crystal  symmetry  system  lab value  theory  remark  volume [Å³/atom]
W$_2$NbC$_2$Si  Amm2, #38  -  -  MACE-MPA-0 (machine-learned potential)  -  12.5
Ti$_5$NbZn$_4$  P4/mmm, #123  -  -  DFT (r2SCAN)  -  15.9
titanium aluminum oxide TiAlO3  #62  -  -  BEEF-vdW  -  9.3
Cs$_6$OPo$_2$  P-3m1, #164  -  -  DFT (r2SCAN)  -  44.9
TiAu$_3$  Pmmn, #59  -  -  EAM (force field)  -  17.6
SrNiF6  R-3m  -  volume = 12.02 Å³/atom (diffraction)  MACE-MPA-0+D3(BJ) (machine-learned potential)  -  12.8
SnSe  Fmm2  at 1 GPa  SnSe (Fm-3m) at ambient pressure: volume = 27.27 Å³/atom (diffraction)  r²SCAN+rVV10  -  27.5
TaNb10  C2/m  -  -  DFT (r2SCAN)  -  18.0
FeBe$_3$  P4/mmm, #123  -  -  hybrid DFT (HSE06)  not the ground state; doubtful: it relaxed to a cell whose proportions differ from the given one's by over 8%  8.8
Na$_2$LiRhH$_4$  Cmcm, #63  -  -  DFT (r2SCAN)  -  12.0
Pb3Sn3Se2Te4  C2/m  +3% biaxial strain in the (010) plane  -  DFT (r2SCAN)  -  33.4
fluorite-type PtSn$_2$  -  (111) biaxial strain, ε = +1%  unstrained PtSn2 (Fm-3m): volume = 22.19 Å³/atom (diffraction)  OFR2  -  22.6
Li2AcAlTe3S  Cm  -  -  DFT (PBEsol)  -  26.3
TaPd$_2$Se$_4$  P2$_1$/m, #11  -  -  r²SCAN+rVV10  -  19.6
Ti2MnPdPt2Al2  P-4m2  -  -  DFT (r2SCAN)  -  14.8
InAl$_4$N$_2$P$_3$  R3m, #160  (10-10) biaxial strain, ε = +1%  -  r²SCAN+rVV10  -  17.4
Ba$_5$Ir$_2$O$_9$  P321, #150  -  -  DFT (r2SCAN)  -  16.6
In$_2$Te  P-3m1, #164  -  -  PET-OMAD-S (machine-learned potential)  -  29.5
rhombohedral BiI$_3$  -  -  volume = 42.23 Å³/atom (diffraction)  HSEsol  -  43.8
MnAl  Pm-3m, #221  -  -  hybrid DFT (HSE06)  -  14.9
Zr$_2$Mn$_2$Zn$_6$CuHg  R3m, #160  SL with (m, n) = (2, 2)  -  DFT (r2SCAN)  -  15.7
Nb2Ru3Zn  Cmmm  -  -  DFT (r2SCAN)  -  15.0
defect chalcopyrite CdAl$_2$Se$_4$  -  -  volume = 25.20 Å³/atom (diffraction)  PET-MAD-S 1.6 (machine-learned potential)  -  26.0
CSi$_7$  Cm, #8  -  -  DFT (PBEsol)  -  17.2
RbBa2PBr2  P63/mmc  -  -  DFT (r2SCAN)  -  38.8
NbV2As3  Pmc21  -  -  DFT (r2SCAN)  -  16.4
tetragonal double perovskite Sr$_2$GaSbO$_6$  -  -  -  DFT (r2SCAN)  -  12.2
BeHg$_4$S$_3$Te$_2$  R3m, #160  -  -  DFT (PBEsol)  -  26.5
Zn$_3$CoTe$_5$  P3, #143  -  -  r²SCAN+rVV10  -  26.8
CdZn5S4Te2  P3m1  -  -  DFT (r2SCAN)  -  23.3
SeOF$_2$  Pca2$_1$, #29  under 8 GPa pressure  SeOF2 (Pca21) at ambient pressure: volume = 16.44 Å³/atom (diffraction)  rVV10  -  12.6
V$_5$RhIn$_2$  P-4m2, #115  -  -  MACE-MPA-0 (machine-learned potential)  -  15.3